With r²SCAN, we obtain for m-ZrO2 (temp. 600 K) a lattice thermal conductivity along the a axis of 4.9 W/m·K, a lattice thermal conductivity along [010] of 6.0 W/m·K and a κph ∥ c of 4.6 W/m·K.

With HSE06, we obtain for monoclinic RbNaBeCl4 (No. 11) a calculated minimum direct band gap of 6.77 eV and a calculated Eg (with SOC) of 6.76 eV.

Calculations on ordered Hf0.5Zr0.5O2 (No. 119) (biaxial ε∥ = -1.5%, (001) plane) with DD-r2SCANH yield a calculated bandgap of 6.91 eV.

Calculations on trigonal La6MnGe2S14 (No. 143) with r²SCAN yield a bulk elastic modulus of 64 GPa.

Calculations on the orthorhombic ordered In0.2Ga0.8Sb(100) surface (No. 44) (4.4 Å thick layer) with PBEsol yield a surface ionization potential of 4.86 eV.

With LDA, we obtain for rhombohedral ScInCO (No. 166) a mean atomic volume of 13.4 Å³/atom.

With HSE06, we obtain for tetragonal HfZrCdAg (No. 99) (remark: doubtful: it includes the strain energy of another functional's geometry) a formation enthalpy of -0.12 eV/atom.

Calculations on trigonal LuTiSbO6 (No. 149) with HISS yield a calculated lowest direct bandgap of 5.499 eV.

Calculations on SiCl2 (Pnma) with SCAN+rVV10 yield a mean atomic volume of 26.9 Å³/atom. In the lab, SiCl2 (C2/c) shows a volume of 30.35 Å³/atom (293 K, diffraction).

With r2SCAN with the coupling to phonons, we obtain for orthorhombic Sr2In (No. 62) (spin-orbit: if heavy) an electronic heat capacity coefficient calculated with r2SCAN, after any correction for spin-orbit interaction of 8.57 mJ/(mol K²).

Calculations on tetragonal LaNiPdSnAs (No. 129) with r²SCAN yield a Ni quadrupolar coupling constant CQ (absolute value) of 4.85 MHz, a highest ν_NQR(Ni) of 2.42 MHz, a main component Vzz of the EFG tensor at Sn of 0.64 ×10²¹ V/m², a tin electric field gradient (EFG) asymmetry parameter of 0.00, a main component Vzz of the EFG tensor at As of -8.55 ×10²¹ V/m² and an arsenic electric field gradient (EFG) asymmetry parameter of 0.00.

With r2SCAN with HSE06 band edges, we obtain for Bi vacancy in BiPO4 (P21/m) (in the growth that favours it most) a formation energy in the +1 charge state with the Fermi level at the valence band maximum of 5.08 eV, a formation energy in the 0 charge state with the Fermi level at the valence band maximum of 6.11 eV, a formation energy in the -1 charge state with the Fermi level at the valence band maximum of 6.87 eV, a formation energy in the -2 charge state with the Fermi level at the valence band maximum of 7.53 eV and a formation energy in the -3 charge state with the Fermi level at the valence band maximum of 9.66 eV.

Calculations on cubic MoZn7 (No. 225) with r²SCAN yield a formation enthalpy of -0.02 eV/atom.

With r²SCAN, we obtain for hexagonal Ca3NiGa3Ge2 (No. 189) a mean Bader basin volume V_Bader of Ca of 13.4 Å³, a mean Bader basin volume V_Bader of Ni of 18.8 Å³, a mean Bader basin volume V_Bader of Ga of 20.4 Å³ and a mean Bader basin volume V_Bader of Ge of 28.3 Å³.

With r²SCAN, we obtain for hexagonal Zr5Ga3S (No. 193) a ρλ product along the least favorable axis of 31.9 ×10⁻¹⁶ Ω m².

Calculations on Mg2PN3 (100) with a Cu (111) overlayer with r2SCAN+rVV10 yield a shortest nearest-neighbor distance across the interface of 2.03 Å and a dipole-induced potential shift at the interface of 2.40 eV.

With rVV10, we obtain for SO3 (P21/c) (+2.25% biaxial strain in the (001) plane, other dimensions held) (remark: without LO-TO splitting) a maximum zone-center phonon frequency (no LO-TO splitting) of 1426 cm^-1.

Calculations on monoclinic Tl2Ac2HfS6 (No. 12) with r2SCAN+rVV10 yield a formation energy relative to the convex hull of 114 meV/atom, an E_coh per atom of 5.11 eV/atom, a crystallographic density Dx of 6.19 g/cm³ and a formation energy per atom including spin-orbit coupling of -1.671 eV/atom.

Calculations on monoclinic LiSeO3F (No. 12) with SevenNet-l3i5+D3(BJ) (machine-learned potential) yield a mean atomic volume of 13.9 Å³/atom.

With HSE06, we obtain for tetragonal AgCd2InS4 (No. 121) a calculated bandgap of 1.76 eV.

With r2SCAN+U, we obtain for monoclinic SrMn3O(PO4)3 (No. 11) a net magnetic moment μ of 0.00 μB per atom.

With r2SCAN+U+rVV10, we obtain for tetragonal Tl2MnCl2F2 (No. 139) a mh* (ab plane) of 0.58 m_e and a hole effective mass along the c axis of 4.6 m_e.

With r²SCAN, we obtain for rhombohedral KAg2Be2F7 (No. 155) a formation energy relative to the convex hull of 56 meV/atom, an E_coh per atom of 4.32 eV/atom and a crystallographic density Dx of 3.99 g/cm³.

Calculations on the cubic Ba3Bi4O12(100) surface (No. 229) with r²SCAN yield an E_surf of 0.73 J m⁻².

Calculations on Tl4MgNi4O12 (P1) with r2SCAN+U yield a formation energy relative to the convex hull of 175 meV/atom, a crystallographic density Dx of 8.54 g/cm³ and a formation energy per atom including spin-orbit coupling of -0.994 eV/atom.

With r²SCAN, we obtain for tetragonal Ca2AlSi2 (No. 127) an ε2^inter(3 eV) of 19 and an ε2^inter(5 eV) of 5.5.

With r²SCAN, we obtain for tetragonal YCu2ScO2Se2 (No. 99) a highest linear electro-optical (Pockels) coefficient of 5.70 pm/V, a maximum n³r of 121 pm/V and a maximum n³r/ε with ε along the applied field of 4.07 pm/V.

Calculations on Sm on U's site in K2UO4 (I4/mmm) with DD-RSH-CAM (remark: 4f levels left out) yield a (-1/0) defect level above the top of the valence band of 2.80 eV, a (-1/0) defect level below the bottom of the conduction band of 3.41 eV, a (-2/-1) defect level above the top of the valence band of 3.35 eV, a (-2/-1) defect level below the bottom of the conduction band of 2.86 eV, a (-3/-2) defect level above the top of the valence band of 4.46 eV and a (-3/-2) defect level below the bottom of the conduction band of 1.76 eV.

Calculations on CeMg2Si2-type BaPd2As2 with r²SCAN yield a mean atomic volume of 22.3 Å³/atom.

With r²SCAN, we obtain for monoclinic Ca2Ir2ZnSn3 (No. 8) (remark: metallic, and in good metals electrons carry most of the heat) a Pugh ratio (K/G) of 2.00, a longitudinal sound velocity of 3.85 km/s, a shear wave velocity of 2.11 km/s, an average sound velocity of 2.35 km/s, a ΘD of 252 K and a minimum lattice thermal conductivity κ_min of 0.58 W/m·K.

Calculations on hexagonal HgS (No. 186) with Boltzmann equation in the hybrid HSE06 yield an off-diagonal fraction κOD/κL at room temperature from phonon Boltzmann transport at the HSE06 level of 11.45 % and an average phonon broadening relative to mode frequency at room temperature from the BTE with the HSE06 hybrid functional of 6.70 %.

With r2SCAN+SOC, we obtain for BiCuZrS4 (Imma) (remark: The undoped crystal's own electrons and holes change the coefficient by 10 μV/K or more up to 10¹⁹ per cm³ at 600 K and up to 10²⁰ at 900 K, and the second set's often at heavier doping and lower temperature too. Those values, of which some even have their sign reversed, hang on the gap, and on giving electrons and holes the same relaxation time. r2SCAN usually makes a gap too narrow. HSE06 gives these bands a gap of 0.87 eV) a conductivity-to-relaxation-time ratio (undoped, a direction, 300 K) of 0.00057 ×10¹⁸ per Ω m s, a conductivity-to-relaxation-time ratio (undoped, a direction, 600 K) of 0.083 ×10¹⁸ per Ω m s, a conductivity-to-relaxation-time ratio (undoped, a direction, 900 K) of 0.65 ×10¹⁸ per Ω m s, a σbb/τ at zero doping and T = 300 K of 0.00073 ×10¹⁸ per Ω m s, a σbb/τ at zero doping and T = 600 K of 0.096 ×10¹⁸ per Ω m s and a σbb/τ at zero doping and T = 900 K of 0.67 ×10¹⁸ per Ω m s.